Computed values

Formula	Symmetry	System	Theory	Remark	Result	experimental value
AgRuF7	P21/c	-	r²SCAN+rVV10	-	rigidity modulus 9.7 GPa; Young's modulus of elasticity 25.7 GPa; negative ratio of transverse to axial strain 0.33; theoretical density 4.65 g/cm3; bulk modulus B 24.6 GPa; A^U 1.4	-
Bi<sub>3</sub>InSn<sub>2</sub>Se<sub>8</sub>	C2/m	vacant selenium site (Va<sub>Se</sub>), 4i site at (0.12, 0, 0.46)	r²SCAN+rVV10 with HSE06 band edges	further charges may be stable	double donor level (+2/+1) above E<sub>v</sub> 0.65 eV; double donor level (+2/+1) below E<sub>c</sub> 0.00 eV; donor level (+1/0) above E<sub>v</sub> 0.65 eV; donor level (+1/0) below E<sub>c</sub> 0.00 eV	-
La<sub>4</sub>GaSn<sub>3</sub>	Pmm2	-	DFT (r2SCAN)	-	elastic stiffness constant C<sub>11</sub> 98.9 GPa; elastic stiffness constant C<sub>12</sub> 47.5 GPa; elastic stiffness constant C<sub>13</sub> 25.3 GPa; elastic stiffness constant C<sub>22</sub> 88.7 GPa; elastic stiffness constant C<sub>23</sub> 36.6 GPa; elastic stiffness constant C<sub>33</sub> 116 GPa	-
Mg<sub>2</sub>AgGa<sub>3</sub>	Fmmm	-	DFT (r2SCAN)	-	shortest Ga–Ga bond length 2.52 Å; nearest-neighbour bond length d(Ag–Ga) 2.58 Å; nearest-neighbour bond length d(Mg–Ga) 2.99 Å; nearest-neighbour bond length d(Mg–Ag) 3.01 Å	-
Ba<sub>6</sub>AsSe<sub>2</sub>Br<sub>3</sub>	C2/m	-	r²SCAN+rVV10	-	average Bader volume of Ba 30.0 Å3; average Bader volume of As 45.7 Å3; average Bader volume of Se 42.2 Å3; average Bader volume of Br 41.0 Å3	-
Ni5ZrO4(BO3)2	Pmc21	-	r²SCAN+U shifted to the HSE06 gap	-	refractive index n<sub>a</sub> at 589 nm 2.03; RI at 589 nm (along b) 2.05; c-axis refractive index at 589 nm 2.02	-
La<sub>4</sub>PTe<sub>3</sub>	R-3m	-	r²SCAN+rVV10	-	reflection dip wavelength λ<sub>dip</sub> 650 nm; reflectance R(λ<sub>dip</sub>) 13 %	-
Ir<sub>2</sub>ZnIn	P4/mmm	-	DFT (r2SCAN)	-	principal EFG component V<sub>zz</sub> at the Zn site 0.48 ×10²¹ V/m²; EFG asymmetry parameter η at the Zn site 0.00; magnitude of C<sub>Q</sub>(Zn) 1.42 MHz; highest pure quadrupole resonance frequency of zinc 0.425 MHz; principal EFG component V<sub>zz</sub> at the In site -0.51 ×10²¹ V/m²; EFG asymmetry parameter η at the In site 0.00	-
Zr3Ga4	Immm	-	optB88-vdW	-	density of electronic states g(E) within roughly 0.2 eV on either side of the Fermi level 0.462 states/eV per atom	-
BiNiTaO<sub>6</sub>	P4<sub>2</sub>nm	-	hybrid DFT (HSE06)	-	high-frequency dielectric constant 5.26; n 2.29; optical anisotropy Δn 0.183; electronic zero-frequency reflectivity R(0) 0.154; electronic polarizability α<sub>e</sub> 15.1 Å³ per formula unit	-
K<sub>2</sub>NaGaI<sub>4</sub>	P2/m	-	hybrid DFT (HSE06)	-	V/N 40.5 Å³/atom	-
Ag<sub>4</sub>Au<sub>7</sub>Ge	P-1	-	DFT (r2SCAN)	-	n(Ge 4p) per atom summed over filled states 2.9; Ge 4p-band center vs. E<sub>F</sub> (occupied states) -4.00 eV	-
C<sub>22</sub>H<sub>18</sub>CuLu<sub>2</sub>N<sub>2</sub>O<sub>18</sub>	P-1	-	r²SCAN+rVV10	-	net magnetic moment μ 0.02 Bohr magnetons per atom	-
GdScAu<sub>2</sub>Ge<sub>2</sub>	P3m1	-	DFT (r2SCAN)	-	net magnetic moment μ 0.00 Bohr magnetons per atom	-
Sr<sub>6</sub>Y<sub>2</sub>Ga<sub>4</sub>O<sub>15</sub>	C2	lithium substitutional on strontium (Li<sub>Sr</sub>), 2a position with (x, y, z) = (0, 0, 0)	r²SCAN with HSE06 band edges	further charges may be stable	ZPL of the conduction-band-to-defect transition (initial charge state 0) 3.90 eV; reorganisation energy λ for electron capture by a centre of charge 0 1.37 eV; mean phonon energy ħω for electron capture at q = 0 45 meV; classical activation energy for non-radiative electron capture by a centre of charge 0 1.16 eV; PL peak position for radiative electron capture by the 0 charge state 2.53 eV; spectral width of the emission at T = 300 K (e⁻ capture, initial q = 0) 0.70 eV	-
K<sub>4</sub>ZrS<sub>4</sub>	P-1	-	r²SCAN+rVV10	-	principal EFG component V<sub>zz</sub> at the Zr site 2.91 ×10²¹ V/m²; EFG asymmetry parameter η at the Zr site 0.58; magnitude of C<sub>Q</sub>(Zr) 12.4 MHz; highest pure quadrupole resonance frequency of zirconium 3.51 MHz	-
cubic yttrium sesquioxide	-	oxygen–aluminum complex (O<sub>i</sub>–Al<sub>Y</sub>)	hybrid DFT (HSE06)	-	metastable double acceptor level (−1/−2) above E<sub>v</sub> 1.62 eV; metastable double acceptor level (−1/−2) below E<sub>c</sub> 4.04 eV	-
Cs<sub>2</sub>GeI<sub>2</sub>Br<sub>4</sub>	I4/mmm	-	r²SCAN+rVV10	-	n(Cs 5p) per atom summed over filled states 6.0; occupied Cs 5p band center relative to the valence band maximum -7.09 eV; n(Ge 4s) per atom summed over filled states 1.3; occupied Ge 4s band center relative to the valence band maximum -8.83 eV; n(Ge 4p) per atom summed over filled states 2.1; n(I 5p) per atom summed over filled states 5.3	-
Y<sub>3</sub>Co<sub>2</sub>Ga	P4/mmm	at the lattice parameters of Sc<sub>3</sub>Co<sub>2</sub>Ga	HSE03	-	minimum optical phonon frequency ω<sub>min</sub> at the Γ point (imaginary modes negative) 85.94 cm-1	-
BiInS<sub>3</sub>	Pnma	sulfur-on-indium antisite defect (S<sub>In</sub>)	r²SCAN+rVV10 with HSE06 band edges	-	donor level (+1/0) above E<sub>v</sub> 1.35 eV; donor level (+1/0) below E<sub>c</sub> 0.82 eV; acceptor level (0/−1) above E<sub>v</sub> 1.40 eV; acceptor level (0/−1) below E<sub>c</sub> 0.78 eV	-
TiO2-ended barium titanate (001) covered by palladium(111)	-	-	r²SCAN+rVV10 with HSE06 band edges	-	electron barrier height 0.50 eV	-
SrFeF<sub>4</sub>	I4/mcm	-	r²SCAN+U	-	elastic stiffness constant C<sub>11</sub> 89.9 GPa; elastic stiffness constant C<sub>12</sub> 53.0 GPa; elastic stiffness constant C<sub>13</sub> 54.7 GPa; elastic stiffness constant C<sub>33</sub> 130 GPa; elastic stiffness constant C<sub>44</sub> 26.7 GPa; elastic stiffness constant C<sub>66</sub> 30.6 GPa	-
Sr2ZnO3	Pnma	La on Sr's site, site 4c at 0.09 0.25 0.22	r²SCAN with HSE06 band edges	-	donor level (+1/0) above E<sub>v</sub> 4.27 eV; donor level (+1/0) below E<sub>c</sub> 0.03 eV	-
C4H6N8S2	P21/c	N vacancy, site 4e at 0.07 0.72 0.49	r²SCAN+rVV10 with HSE06 band edges	further charges may be stable	reorganization energy for hole capture by the q = -1 defect 0.98 eV; average phonon energy for hole capture in charge state -1 67 meV; full width at half maximum of the emission band at 300 K for hole capture at charge -1 0.65 eV	-
Pnma NdBO3(011) on Fdd2 PdF4(100)	-	-	r²SCAN+rVV10	-	work of separation (WoS) 1.26 J m-2; minimum interfacial distance 2.40 Å; interface dipole Δ -5.51 eV	-
V<sub>3</sub>Ni<sub>5</sub>	Cmmm	-	DFT (r2SCAN)	-	elastic stiffness constant C<sub>11</sub> 270 GPa; elastic stiffness constant C<sub>12</sub> 145 GPa; elastic stiffness constant C<sub>13</sub> 187 GPa; elastic stiffness constant C<sub>22</sub> 332 GPa; elastic stiffness constant C<sub>23</sub> 181 GPa; elastic stiffness constant C<sub>33</sub> 252 GPa	-
copper divanadate	C2/c	-	r²SCAN+U	-	V/N 12.0 Å³/atom	volume = 13.30 Å³/atom (diffraction)
La<sub>3</sub>IrIn<sub>3</sub>Sn<sub>2</sub>	P-62m	-	DFT (r2SCAN)	-	resistivity–mean free path product along the worst axis 52.0 ×10⁻¹⁶ Ω m²	-
PtU2S4	Fdd2	-	DFT (r2SCAN)	-	nearest-neighbour bond length d(Pt–S) 2.34 Å; nearest-neighbour bond length d(U–S) 2.75 Å	-
Zr<sub>3</sub>NbC<sub>4</sub> (01-18) surface	R-3m	-	DFT-PBEsol	-	electron work function 3.82 eV	-
SnSi5	P3m1	+3% biaxial strain in the (0001) plane	mBEEF	-	total energy per atom referenced to zero strain 23.95 meV/atom; average in-plane normal stress (+ tensile, − compressive) 5.366 GPa	-
Cs<sub>2</sub>LiSbBr<sub>6</sub>	Fm-3m	-	r²SCAN+rVV10	-	n(Cs 5p) per atom summed over filled states 6.0; occupied Cs 5p band center relative to the valence band maximum -7.24 eV; n(Sb 5s) per atom summed over filled states 2.0; occupied Sb 5s band center relative to the valence band maximum -7.52 eV; n(Sb 5p) per atom summed over filled states 2.1; n(Br 4p) per atom summed over filled states 5.6	-